Computed values

[DFT (r2SCAN)] Ag1 F4 Rb2 in I4/mmm, No. 139: theoretical band gap Eg = 0.00 eV
[hybrid DFT (HSE06)] amorphous Al2O3, interstitial Br (remark: this method failed its lab check; a learned potential made the glass): standard deviation of the (+1/0) charge transition level above the VBM across sites = 0.18 eV, standard deviation of the (0/-1) charge transition level above the VBM across sites = 0.27 eV, standard deviation of the (+1/-1) charge transition level above the VBM across sites = 0.11 eV
[r²SCAN+rVV10] PtNi7 in P-6m2: electronic DOS in a window of about ±0.2 eV centered on the Fermi energy = 1.435 states/eV per atom, DOS spin polarization near EF = -78.95 %, largest local magnetic moment (spin contribution) = 0.823 μB
[DFT (r2SCAN)] TiNb2Pt in Ama2: 44 component of the elastic stiffness tensor in Voigt notation = 137 GPa, 55 component of the elastic stiffness tensor in Voigt notation = 81.8 GPa, 66 component of the elastic stiffness tensor in Voigt notation = 81.3 GPa
[r²SCAN+U+rVV10] Cl8 Fe2 K1 Mg1 in C2/m, No. 12: D(EF) = 0.74 per eV per atom
[r²SCAN+U] Na2 O7 Ra1 U2 in I4/mmm, No. 139: nearest-neighbour bond length d(U–O) = 2.00 Å, nearest-neighbour bond length d(Na–O) = 2.33 Å, nearest-neighbour bond length d(Ra–O) = 3.00 Å
[DFT (r2SCAN)] Re5CN in P-6m2: volume = 11.9 Å³ per atom
[hybrid DFT (HSE06)] Mg1 S4 Sc2 in Pnma, No. 62: theoretical band gap Eg = 2.79 eV; vs expt.: Mg1 S4 Sc2 (Fd-3m): band gap 3.0 eV (powder, 300 K, optical)